DFT results

According to GGA-PBEsol, LiRuIn2 (Fm-3m) has a density ρ of 8.45 g/cm3, a formation energy with respect to competing phases of 45 meV per atom and a DOS(EF) of 0.50 per eV per atom.
According to optB86b-vdW, monoclinic CsH2PO4 (P2_1/m) has an a of 4.921 angstrom, a lattice constant b of 6.239 angstrom, a unit cell dimension c of 7.819 angstrom and a β of 108.28 degrees. When it is measured, a = 7.899, b = 6.325, c = 4.89 Å (200 K, experimental value quoted from Frazer et al., on the paper's own axes).
At the r²SCAN+SOC level, AlGeTe (R-3m) (remark: The undoped crystal's own electrons and holes change the coefficient by 10 μV/K or more up to 10¹⁸ per cm³ at 900 K, and the second set's often at heavier doping and lower temperature too. Those values hang on the gap, and on giving electrons and holes the same relaxation time. r2SCAN usually makes a gap too narrow. HSE06 gives these bands a gap of 1.19 eV) shows an intrinsic a-axis conductivity normalised by the relaxation time τ at 600 K of 0.0010 ×10¹⁸ per Ω m s, an intrinsic a-axis conductivity normalised by the relaxation time τ at 900 K of 0.027 ×10¹⁸ per Ω m s, a ratio of c-axis electrical conductivity to relaxation time at 600 K without doping of 0.00064 ×10¹⁸ per Ω m s and a ratio of c-axis electrical conductivity to relaxation time at 900 K without doping of 0.025 ×10¹⁸ per Ω m s.
At the r²SCAN+rVV10 level, orthorhombic K3 Na1 Se2 (Ibam) shows an energy above hull (E_hull) of 41 meV per atom, a cohesive energy (E_coh) of 2.81 eV/atom and a density ρ of 2.58 g/cm3.